DFT results

Pb₃ZnS₃Se (R3m, No. 160)
functional: DFT-PBEsol
volume per atom: 23.6 A^3/atom

Al₂Tl₂Li₄Se₃S₅ (P1, No. 1)
functional: DFT-HSE06
remark: doubtful: it includes the strain energy of another functional's geometry
excess enthalpy over a mechanical mixture of I-4 Li₂TlAlSe₄ and I-4 Li₂TlAlS₄: 4.410 meV atom⁻¹

zinc selenide (ZnSe) (P3m1, No. 156), (0001) plane strained biaxially by +2%
functional: DFT-PBEsol
remark: doubtful
average high-frequency dielectric constant: 7.427
static refractive index n(0) averaged over directions: 2.725
experimental value: unstrained ZnSe (F-43m): electronic permittivity = 5.9, refractive index = 2.4 (infrared)

Ga₃AgY (I-4m2, No. 119)
functional: DFT-r2SCAN
absorption cross section per unit volume of a small sphere in water from 400 to 700 nm: 12 μm²/μm³
absorption cross section per unit volume of a small sphere in water from 700 to 1350 nm: 4.5 μm²/μm³

ReCsBrCl₃ (Ama2, No. 40)
functional: r2SCAN+rVV10
formation enthalpy: -1.33 eV per atom

Ru₇U₄Ge₆ (Im-3m, No. 229)
functional: DFT-r2SCAN
formation enthalpy: -0.58 eV per atom

ZnHg₂BeS₄ (P3m1, No. 156)
functional: DFT-PBEsol
directionally averaged hole effective mass (harmonic mean): 0.217 m0
G_H: 22.81 GPa
VRH-averaged elastic modulus E: 61.49 GPa
elastic modulus C11: 85.73 GPa
elastic modulus C12: 47.53 GPa

C₅H₁₂AlN (P2₁/c, No. 14)
functional: r2SCAN+rVV10
N 2p electron count per atom (filled states): 4.0
DOS-weighted average of E − E_VBM over occupied N 2p states: -3.80 eV
H 1s electron count per atom (filled states): 0.8
DOS-weighted average of E − E_VBM over occupied H 1s states: -3.83 eV
Al 3p electron count per atom (filled states): 1.3
DOS-weighted average of E − E_VBM over occupied Al 3p states: -1.67 eV

Au₂Ag₆Pd₃ (P-1, No. 2)
functional: DFT-r2SCAN
Pd 4d electron count per atom (filled states): 9.5
occupied Pd 4d band center relative to the Fermi level: -2.10 eV
Ag 4d electron count per atom (filled states): 9.9
occupied Ag 4d band center relative to the Fermi level: -4.52 eV
Au 5d electron count per atom (filled states): 9.8
occupied Au 5d band center relative to the Fermi level: -4.27 eV

SnNb₄Ta₃ (P4/mmm, No. 123)
functional: DFT-r2SCAN
principal EFG component V_zz at the Nb site: 3.85 ×10²¹ V/m²
(V_xx − V_yy)/V_zz at the Nb site: 0.27
absolute value of eQV_zz/h at the niobium nucleus: 29.8 MHz
Nb NQR frequency ν_NQR (highest line): 4.94 MHz
principal EFG component V_zz at the Sn site: 1.98 ×10²¹ V/m²
(V_xx − V_yy)/V_zz at the Sn site: 0.00

Al₃Cu₂Pt (P4/mmm, No. 123)
functional: optB88-vdW
remark: doubtful: it includes the strain energy of another functional's geometry
formation enthalpy: -0.43 eV per atom

Mg4ZrTaFe2Rh8 (I4/mmm)
functional: PET-OMat-S (machine-learned potential)
lowest zone-center optical phonon frequency (negative if imaginary): 109.8 cm^-1

La6PdAg2 (Amm2)
functional: DFT-r2SCAN
net magnetic moment μ: 0.16 Bohr magnetons per atom

Nb₃B₂(100) on a La₂SiO₅(010) substrate
functional: r2SCAN+rVV10
minimum distance across the interface d_min: 2.12 Å
interfacial dipole: 1.64 eV

C9H3I2NO2S (C2/c)
functional: rVV10
volume per atom: 14.7 A^3/atom

Hf₃Si₂ (P4/mbm, No. 127)
functional: r2SCAN+D4
formation enthalpy: -0.85 eV per atom

MgCdZnPbS4 (I-4)
functional: PET-OMAD-S (machine-learned potential)
elastic modulus C44: 13.26 GPa
Poisson's ratio ν_H in the Hill approximation: 0.428
polycrystalline longitudinal sound velocity: 3.825 km/s
S-wave velocity of the polycrystalline material: 1.355 km/s
elastic-constant Debye temperature T_D: 157.5 K

RuCo₃Y₂ (R-3m, No. 166), (21-31)-oriented surface
functional: DFT-r2SCAN
WF: 3.25 eV

Ga₂AgAsS₂ (P-4m2, No. 115)
functional: HSE06 with spin-orbit coupling
HSE06+SOC band gap: 1.24 eV
VBM spin splitting (HSE06): 0.000 meV
linear spin-splitting coefficient at the valence band maximum (HSE06): 0.03 eV Å
HSE06 Rashba fraction of the VBM spin texture: 0.00 %
conduction-band-edge spin splitting calculated with HSE06: 0.000 meV
HSE06 linear spin-splitting constant α_CBM: 0.09 eV Å

SrSiP₂ (I-42d, No. 122)
functional: DFT-r2SCAN
energy above hull (E_hull): 15 meV atom⁻¹
cohesion energy: 4.14 eV per atom
mass density: 3.21 g cm⁻³

Fe(110)–SrO(001) interface
functional: r2SCAN+rVV10
remark: this method failed a lab check: a work of adhesion's change between two substrates
work of interfacial separation per unit area: 1.07 J/m2
effective work of adhesion min(W_sep, 2γ_metal): 1.07 J/m2
Young's contact angle: 129 °

delafossite CuSmO₂
functional: DFT-r2SCAN
volume per atom: 16.5 A^3/atom
experimental value: volume = 16.51 Å³/atom (diffraction)

Hf2VMn3 (R-3m)
functional: DFT-r2SCAN
volume per atom: 15.8 A^3/atom

Mo₃B₄ (Immm, No. 71)
functional: DFT-PBEsol
volume per atom: 9.5 A^3/atom